| Crystal | Symmetry | Case | Method | Result | measured |
|---|---|---|---|---|---|
| AlInCdO4 | R3m | - | PET-OMat-S (machine-learned potential) | lowest ω_opt(Γ) (< 0 if imaginary) 71.64 cm⁻¹; directionally averaged lattice thermal conductivity κL at 300 K 9.122 W/(m K); κ_lat ⊥ c at 300 K 12.09 W/(m K); c-axis κ_lat at 300 K 3.195 W/(m K); isotropic average of the lattice thermal conductivity tensor at 300 K in the absence of isotopic disorder 9.253 W/(m K) | - |
| AlPd2Li | Fm-3m | - | r2SCAN | magnetic moment 0.00 μB per atom | - |
| KMoO3F | P21/m | - | HSE06 | calculated band gap 4.88 eV | - |
| PtTi | - | thin (100)-oriented layer, approx. thickness 9 Å, Pd instead of the outermost Pt | PBEsol | vacuum work function 4.37 eV | - |
| calcium diazide | C2/c | - | r²SCAN, of the electrons alone, at long wavelengths | refractive index 1.667; Δn 0.483 | - |
| B1 zinc monosulfide | - | - | r2SCAN | cell volume per atom 16.2 Å3/atom | ZnS (P63mc): volume 19.81 Å³/atom (diffraction) |
| W3TiP4 | Pm | - | r²SCAN, for the best-conducting or the mean polarisation | lowest plasmon energy (best-conducting or mean polarization) 22.60 eV | - |
| FeMnAcSrO6 | P63/mmc | - | r²SCAN+U | cell volume per atom 12.1 Å3/atom | - |
| Zn6Rh4Sr | P-6m2 | wavelength: 633, thickness: 10 | PBEsol | mean absorption cross section per unit volume of a small sphere in water at wavelengths from 700 to 1350 nm 4.4 μm² per μm³; average interband ε2 from 800 to 2500 nm 47.1 | - |
| rock-salt HfC | Fm-3m | -1% biaxial strain in the (110) plane | PBEsol | cell volume per atom 12.0 Å3/atom | - |
| SnPb2F6 | Pnma | - | HSE06 | calculated smallest valence-to-conduction band separation at the same k-point 4.63 eV; calculated fundamental gap including spin–orbit effects 4.23 eV | - |
| CdCl2-type cobaltous chloride | - | transition: Néel | r²SCAN+rVV10 fit to orders, mean field | MFA antiferromagnetic transition temperature T_N by energy-mapping analysis 64 K | - |
| cubic perovskite strontium titanium trioxide | - | 5 GPa | PBEsol | ε∞ (isotropic average) 6.315; orientationally averaged refractive index in the long-wavelength limit 2.513; Δn (ne − no) 0.000 | SrTiO3 (Pm-3m) at ambient pressure: electronic permittivity 6.2 (from n squared); SrTiO3 (cubic perovskite, Pm-3m) at ambient pressure: refractive index 2.38 (single crystal, n0); SrTiO3 (phase not stated) at ambient pressure: size of the birefringence 0.0024 (single crystal, fully 18O-substituted, approximate low-temperature maximum, under 1.40 kV/cm along [110], rotating analyzer) |
| AlInScN3 | P3m1 | same cell size and shape as ScInGaN3 | PBEsol | mean nearest-neighbor separation 2.193 angstrom; average distance from the Al site to its 6 nearest neighbors 2.144 angstrom | - |
| Mg2LiSi | Fm-3m | - | r2SCAN | magnetic moment 0.00 μB per atom | - |
| 400 °C-annealed InAs with a GaAs content of 47% and magnesium doping of 10^16.1 cm⁻³ (growth conditions: 750 °C, anion share 0.2, 10^−1 bar hydrogen) | - | - | VASP (PBEsol) | log₁₀ of the free-hole density nh in cm⁻³ 18.05; acceptor ionisation energy 0.0173 eV; common logarithm of the solubility per cubic centimeter 19.62; solute supersaturation Δμ -0.892 eV | - |
| Hg2GeSe4 | I-4 | - | r²SCAN with spin-orbit coupling | r²SCAN bandgap Eg with SOC 0.70 eV | - |
| NbAl | I41/amd | - | PBE | cell volume per atom 16.9 Å3/atom | - |
| Mn2KH5 | P-62m | - | r2SCAN | largest altermagnetic band splitting 0.00 eV; avg. altermagnetic splitting ΔE_avg 0.000 eV; altermagnetic (AM) stabilisation energy ΔE = min(E_non-AM) − min(EAM) 12.4 meV per magnetic atom | - |
| hexagonal Na3P | P63/mmc | +1% biaxial strain in the (0001) plane | PBEsol | cell volume per atom 23.3 Å3/atom | unstrained Na3P (P63/mmc): volume 23.32 Å³/atom (165 K, diffraction) |
| SnTi2Mg | P42/mmc | - | r2SCAN | crystal density 5.27 g/cm³; formation energy with respect to competing phases 98 meV atom⁻¹; E_coh per atom 3.78 eV per atom; density of states at the Fermi level 0.77 per eV per atom | - |
| BeP2O5F2 | Pbcm | - | HSE06 | calculated smallest valence-to-conduction band separation at the same k-point 7.74 eV | - |
| Sn4Ge2Se3Te3 | Pm | Bi_Te (site 1 of 3), 1/6 substitution | r2SCAN | unit-cell edge length a 7.356 angstrom; cell length b 4.215 angstrom; lattice parameter c 11.17 angstrom; mean distance between the dopant and its 6 nearest neighbours 3.076 angstrom; lattice volume change on a per-atom basis -0.620 % | - |
| Ag2BCl5 | P-1 | - | r2SCAN | cell volume per atom 25.4 Å3/atom | - |